When CsNpBr6 (space group P-31c) is calculated with r2SCAN+U, the E_above_hull is 84 meV atom⁻¹ and the calculated density is 4.20 g/cm^3.

We ran r2SCAN+U on CrAcBaO4 (space group I4mm) and found that its energy separation to the next valence band of the same spin is 0.00 eV.

When FePdO4 (space group I41md) is calculated with r2SCAN+U, the worst-axis ρ_0λ is 86.9 ×10⁻¹⁶ Ω m² and the current spin polarisation P is 60 %.

When ZrTi amorphous alloy (atomic ratio Zr:Ti = 63:37) is calculated with r2SCAN (remark: a learned potential made the glass; some cells are partly ordered; this method failed its lab check), the total thermal conductivity κ_tot at 600 K is 10.3 W/m·K.

When CrFeMnSe4 (space group P4_122) is calculated with r2SCAN, the V_zz at the Cr nucleus is -0.26 ×10²¹ V/m², the Cr quadrupolar asymmetry parameter η_Q is 0.56, the magnitude of the Cr quadrupole coupling constant is 0.947 MHz and the highest zero-field quadrupole resonance frequency of the Cr nuclei is 0.498 MHz.

When ZrCoSbO6 (space group P4_2nm) is calculated with r2SCAN+U, the 3d orbital population per Co atom (occupied states) is 6.7, the barycentre of the filled part of the Co 3d band referenced to the valence band edge E_v is -4.94 eV, the 4d orbital population per Zr atom (occupied states) is 1.7, the barycentre of the filled part of the Zr 4d band referenced to the valence band edge E_v is -3.47 eV, the 5s orbital population per Sb atom (occupied states) is 0.7 and the barycentre of the filled part of the Sb 5s band referenced to the valence band edge E_v is -8.18 eV.

We ran BEEF-vdW on KEuPSe4 (space group P21/m) and found that its volume is 31.4 Å³/atom. When it is measured, the volume is 29.30 Å³/atom (173 K, diffraction).

When CdCuNa2F6 (space group P2_1/c) is calculated with r2SCAN+U, the 3d orbital population per Cu atom (occupied states) is 9.1, the barycentre of the filled part of the Cu 3d band referenced to the valence band edge E_v is -2.90 eV, the 4d orbital population per Cd atom (occupied states) is 9.9, the barycentre of the filled part of the Cd 4d band referenced to the valence band edge E_v is -5.82 eV, the 2p orbital population per F atom (occupied states) is 5.8 and the barycentre of the filled part of the F 2p band referenced to the valence band edge E_v is -2.76 eV.

We ran r2SCAN with HSE06 band edges on N on O's site in Au2(Se2O5)(SeO3)2 (space group C2/c) (site 8f at 0.1 0.01 0.5) and found that its zero-phonon transition energy for hole capture by the q = -1 defect is 2.28 eV, its Franck-Condon shift d_FC for capture of a hole by a center of charge -1 is 0.65 eV, its ⟨ħω⟩ (h⁺ capture, initial q = -1) is 60 meV, its classical barrier height E_b for nonradiative h⁺ capture at q = -1 is 1.02 eV, its PL peak position for radiative hole capture by the -1 charge state is 1.63 eV and its emission linewidth at 300 K for hole capture by the -1 charge state is 0.51 eV.

We ran r2SCAN on BaMgZn2Si2 (space group P-3m1) and found that its interband contribution to ε_2 at 3 eV is 27 and its interband contribution to ε_2 at 5 eV is 5.8.

When FeCu2Br6 (space group C2/c) is calculated with r2SCAN+U+rVV10, the electronic density of states at the Fermi level N(E_F) is 0.27 per eV per atom.

We ran r2SCAN on SrCa4Mg2 (space group Cmmm) (remark: metallic, and in good metals electrons carry most of the heat) and found that its K/μ is 2.47, its speed of sound (longitudinal) is 4.01 km/s, its shear-wave speed c_s is 2.06 km/s, its Debye sound velocity v_D is 2.30 km/s, its Debye temperature T_D is 202 K and its κ_L,min is 0.39 W/m·K.